DFT results

| crystal | symmetry | system | method | remark | result | measured |
|---|---|---|---|---|---|---|
| body-centered tetragonal In(101)/tetragonal ScPO₄(100) | - | - | r²SCAN+rVV10 with HSE06 band edges | this method failed a lab check: a barrier's change between two metals on one substrate | electron barrier 1.64 eV; hole barrier 5.07 eV | - |
| La₂AlCrO₆ | C2/m | - | r²SCAN+U | - | electron mass (along b) 0.76 m_e; electron mass (at 9° from the normal to the ab plane) 0.93 m_e; electron mass (at 9° from a) 1.2 m_e | - |
| Hf₂TiPt | P4/mmm | - | r²SCAN | - | reflectance (450 nm) 47 %; reflectance (550 nm) 58 %; reflectance (633 nm) 61 %; reflectance (650 nm) 60 % | - |
| Mg₈AgAl₂ | Immm | - | r²SCAN | - | reflectance (450 nm) 83 %; reflectance (550 nm) 80 %; reflectance (633 nm) 79 %; reflectance (650 nm) 79 % | - |
| Pd₈In₂Bi | C2/m | - | r²SCAN | - | plasma frequency 4.92 eV; rms Fermi velocity 5.67 ×10⁵ m/s; resistivity times mean free path 12.5 ×10⁻¹⁶ Ω m²; lowest plasma frequency 4.66 eV; highest plasma frequency 5.26 eV; resistivity times mean free path along best axis 11.5 ×10⁻¹⁶ Ω m² | - |
| AgGeIrO₆ | C2/c | - | r²SCAN | - | elastic constant (C11) 281 GPa; elastic constant (C12) 141 GPa; elastic constant (C13) 65.0 GPa; elastic constant (C22) 259 GPa; elastic constant (C23) 57.4 GPa; elastic constant (C33) 109 GPa | - |
| LuScO3 | P63cm | - | r²SCAN | - | lattice thermal conductivity in its best direction at 300 K by the Boltzmann equation in r2SCAN 9.50 W/(m K); rise in the lattice thermal conductivity in r2SCAN at 300 K with one isotope of each element 0.5 % | - |
| HfVO₄ | I4₁md | - | GGA-PBEsol | - | magnetic moment 0.17 μB/atom | - |
| ZnSnBi₂ | I4̄2d | -1.5% [001] uniaxial strain | GGA-PBEsol | - | lowest optical phonon at the zone centre (negative if imaginary) 23.63 cm⁻¹ | - |
| LiSn₂SeS₃ | R3̄m | - | r²SCAN | - | resistivity times mean free path along worst axis 37.4 ×10⁻¹⁶ Ω m² | - |
| PbCdI₂Br₂ | C2/m | - | r²SCAN shifted to the HSE06 gap with spin–orbit coupling | - | refractive index at long wavelengths 2.27; electronic permittivity 5.16; refractive index at 589 nm 2.42; birefringence at long wavelengths 0.135; birefringence at 589 nm 0.192; Abbe number 10 | - |
| BaAgF₅ | P1̄ | - | r²SCAN | - | elastic constant (C24) -7.6 GPa; elastic constant (C25) 0.8 GPa; elastic constant (C26) 9.2 GPa; elastic constant (C34) 13.4 GPa; elastic constant (C35) -0.7 GPa; elastic constant (C36) -0.2 GPa | - |
| BiTeSe | C2/m | - | r²SCAN with spin–orbit coupling | The undoped crystal's own electrons and holes change the coefficient by 10 μV/K or more up to 10¹⁹ per cm³ at 300 K, up to 10²⁰ at 600 K and up to 10²⁰ at 900 K, and the second set's often at heavier doping and lower temperature too. Those values, of which some even have their sign reversed, hang on the gap, and on giving electrons and holes the same relaxation time. r2SCAN usually makes a gap too narrow. HSE06 gives these bands a gap of 0.04 eV | undoped conductivity over relaxation time (best conducting, 300 K) 0.58 ×10¹⁸ per Ω m s; undoped conductivity over relaxation time (best conducting, 600 K) 3.8 ×10¹⁸ per Ω m s; undoped conductivity over relaxation time (best conducting, 900 K) 12 ×10¹⁸ per Ω m s; undoped conductivity over relaxation time (second, 300 K) 0.45 ×10¹⁸ per Ω m s; undoped conductivity over relaxation time (second, 600 K) 3.4 ×10¹⁸ per Ω m s; undoped conductivity over relaxation time (second, 900 K) 8.0 ×10¹⁸ per Ω m s | - |
| VNi2 on α-Ga2O3(11-20) | - | - | r²SCAN | - | interface energy 0.08 J/m² | - |
| CaHf4S8 | R-3m | - | HSE | - | theoretical band gap 0.00 eV | - |
| Hf₆Zn₆N | Fd3̄m | - | r²SCAN | - | field gradient Vzz (Hf) 11.9 ×10²¹ V/m²; field gradient's asymmetry (Hf) 0.14; quadrupole coupling size (Hf) 966 MHz; highest NQR line (Hf) 207 MHz; field gradient Vzz (N) 0.00 ×10²¹ V/m² | - |
| Sc6Ru7Ga16 | Fm-3m | - | r²SCAN | metallic, and in good metals electrons carry most of the heat | bulk over shear modulus 2.17; longitudinal sound speed 5.36 km/s; transverse sound speed 2.86 km/s; mean sound speed 3.20 km/s; Debye temperature 377 K; minimum lattice thermal conductivity 0.97 W/(m K) | - |
| ZrTi₂ZnN | P4/mmm | - | r²SCAN | - | permittivity at 633 nm (ε1) 6.7; permittivity at 633 nm (ε2) 22 | - |
| Ga1.5Al0.5O3 | C2/m | random alloy | HSE | - | theoretical band gap 4.63 eV | Ga1.5Al0.5O3 (alloy, monoclinic beta, C2/m): band gap = 5.15 eV (film, XPS energy loss onset) |
| Zr3MoC2N2 | P-6m2 | - | GGA-PBEsol | - | formation energy -1.17 eV/atom | - |
| Y₄GeN₃ | P6₃/mmc | (213̄0) surface plane, outermost layer Ge (out of Y₂GeN₂), subsurface 2 Y (out of Y₄N₂), 2 N (out of Y₂GeN₂), Y₂Ge (out of Y₂GeN₂), Y₂N₂ (out of Y₄N₂), Y₂N₂ (out of Y₂GeN₂) and Y₂GeN₂ | r²SCAN | - | tensile surface stress averaged over directions 0.5 N/m | - |
| Eu₂In | Pnma | (101) surface plane, outermost layer Eu, subsurface In and 2 Eu | r²SCAN | - | moment within spheres of topmost atoms (Eu) 7.07 μB | - |
| tetragonal palladium sulfide | - | V_S defect, at the chemical potential limit most favorable to the defect | r²SCAN with HSE06 band edges | further charges may be stable | formation energy with Fermi level at valence band top (charge +2) 0.60 eV; formation energy with Fermi level at valence band top (charge +1) 1.20 eV; formation energy with Fermi level at valence band top (charge 0) 1.95 eV | - |
| GaCrTeO₆ | P4₂nm | - | r²SCAN+U | - | formation energy -1.84 eV/atom | - |
| wurtzite-stannite Cu₂HgGeS₄ | Pmn2₁ | V_Cu defect, at the chemical potential limit most favorable to the defect | r²SCAN with HSE06 band edges | - | formation energy with Fermi level in mid gap 0.25 eV | - |
| Mo₄O₄(PO₄)₅ | Cc | - | r²SCAN+U | - | magnetic moment 0.03 μB/atom | - |
| NbPdCu₄ | F4̄3m | - | r²SCAN | - | mean Bader basin volume (Nb) 14.0 Å³; mean Bader basin volume (Pd) 17.1 Å³; mean Bader basin volume (Cu) 11.6 Å³ | - |
| CaSc2Te4 | P2/m | - | r²SCAN+rVV10 | - | volume 31.2 Å³/atom | - |
| Al₆PAs₄Sb | Pmm2 | - | r²SCAN | - | density 3.623 g/cm³; mean distance to the nearest neighbour 2.464 Å; lattice constant a 4.050 Å; lattice constant b 4.050 Å; lattice constant c 17.16 Å; mean distance from the Al site to its 4 nearest neighbours 2.481 Å | - |
| Tl2CuCl3F | Immm | - | r²SCAN+U | - | energy above hull 17 meV/atom; density 5.88 g/cm³; formation energy with spin-orbit coupling -1.169 eV/atom | - |
| HfZrTi₂N₄ | P2/m | - | r²SCAN | - | unscreened plasma energy of free electrons 6.99 eV; least unscreened plasma energy over polarisations 6.72 eV; lowest plasmon 15.21 eV; plasmonic quality −ε1/ε2 at 633 nm 3.4; sunlight absorbed by an opaque piece 21 %; daylight through a 10 nm film 65 % | - |
| La2Ti3O9 | P2/m | - | HSE | - | theoretical band gap 3.32 eV | - |